Computed values

Calculations on WMoC [R3m, No. 160] with SevenNet-l3i5 (machine-learned potential) yield an arithmetic mean of the Voigt and Reuss shear moduli of 76.88 GPa, an isotropic Young's modulus in the Voigt–Reuss–Hill (VRH) scheme of 208.4 GPa, an elastic modulus C11 of 325.8 GPa, an elastic modulus C12 of 180.3 GPa, an elastic modulus C13 of 193.2 GPa and an elastic modulus C33 of 380.6 GPa. With r2SCAN+D4, we obtain for AgHg2Xe2I5 [Cm] a net magnetization of 0.00 Bohr magnetons per atom. With GGA-PBE, we obtain for LaMg₃ [Fm-3m, No. 225] a mean density of states in a window of roughly ±0.2 eV centred on EF of 0.529 states/eV per atom. Calculations on MgNiN [P4₂/mmc, No. 131] with a learned potential, quasi-harmonic to first order, on a structure that the potential relaxed and DFT didn't yield a direction-averaged linear CTE at 300 K (MLIP) of 8.8 10⁻⁶/K, an average coefficient of linear thermal expansion between 300 and 1000 K from a machine-learned interatomic potential of 10.2 10⁻⁶/K, a Grüneisen γ (300 K, ML potential) of 1.04, an αV KT (300 K, ML potential) of 2.90 MPa/K, an αa(300 K) from a machine-learned interatomic potential of 4.8 10⁻⁶/K and a MLIP-predicted axial thermal expansion coefficient αb at 300 K of 4.8 10⁻⁶/K. With r²SCAN, we obtain for Ti(SeO₃)₂ [P2₁/c, No. 14] a net magnetization of 0.00 Bohr magnetons per atom. With GGA-PBE, we obtain for MgMn₂Ti₂O₈ [P-1, No. 2] a density ρ of 3.77 g cm⁻³ and an atomisation energy per atom of 5.73 eV atom⁻¹. With GGA-PBE, we obtain for ZrBe₂Ge₂ [I4/mmm, No. 139] an average volume per atom of 14.6 Å3/atom. Calculations on Dy2Ti3O9 [Pnma] with r²SCAN yield a static relative permittivity of 66.3. With r2SCAN+U, we obtain for VBrF [I4₁md, No. 109] a maximum local magnetic moment of 2.29 μ_B, a magnetization of 0.00 T and an energy of the lowest non-ferromagnetic order relative to the ferromagnetic state of -18.6 meV per magnetic atom. With r²SCAN, we obtain for ZrRh₆Si₃P [P-6m2, No. 187] a bulk modulus B of 236 GPa. Calculations on LuH2 [Fm-3m] (on the lattice of LaH2) with PET-OMat-S (machine-learned potential) yield a bulk modulus B of 19 GPa. Experiment gives unstrained GaSb (zinc blende, F-43m) a band gap of 0.81 eV (0 K, low-temperature photoluminescence). Calculations on gallium(III) antimonide-I (biaxially strained by -1.2% in the (001) plane) with r²SCAN yield a calculated VBM–CBM gap of 0.44 eV. Calculations on Rb₂Pd₃Se₄ [Fmmm, No. 69] with HSEsol yield a net magnetization of 0.00 Bohr magnetons per atom. With HSE, we obtain for K₂YScO₄ [P2/c, No. 13] a calculated VBM–CBM gap of 5.45 eV. Calculations on FeF₃ (ferric fluoride) [P2₁, No. 4] with r2SCAN+U yield a net magnetization of 0.00 Bohr magnetons per atom. With LDA, we obtain for Cs₃Sb (tricesium antimonide) [Fm-3m, No. 225] (P = 2 GPa) (remark: doubtful) a static relative permittivity of 16.5. Calculations on Ta3HfC4 [Pm-3m] with GGA-PBEsol yield a heat of formation of -0.78 eV atom⁻¹. With r²SCAN, we obtain for LiZr₂N₃ [C2/m, No. 12] a static relative permittivity of 124.2. With GGA-PBE, we obtain for Ca₄Be₅B₂N₈ [Cmm2, No. 35] a density ρ of 2.71 g cm⁻³, an energy relative to competing phases of 57 meV/atom and an atomisation energy per atom of 5.33 eV atom⁻¹. Calculations on ZrHf₂C₃ [C2/m, No. 12] with r²SCAN yield an average volume per atom of 12.7 Å3/atom. With GGA-PBEsol, we obtain for zeta′-Au₅Sn (biaxially strained by +0.75% in the (0001) plane) a mean density of states in a window of roughly ±0.2 eV centred on EF of 0.277 states/eV per atom. With r²SCAN, we obtain for the (0001) surface of 4H-Ge [P63/mmc] (13.3 Å film, hydrogen-capped) (remark: doubtful: it includes the strain energy of another functional's geometry) an excess energy per unit surface area vs. the bulk and free H₂ molecules of 0.265 J m⁻². Calculations on KCl3 [P-3c1] with DD-r2SCANH yield a calculated VBM–CBM gap of 4.99 eV. With GGA-PBEsol, we obtain for CsCl-type YTl [Pm-3m, No. 221] a direction-averaged CLTE (PBEsol, full QHA, T = 300 K) of 17.7 10⁻⁶/K, a magnitude ratio of negative to positive mode contributions to the CTE at 300 K (PBEsol) of 0.0 % and a PBEsol-calculated average linear TEC mismatch with a 21 × 10⁻⁶ K⁻¹ target at T = 300 K of 4.9 10⁻⁶/K.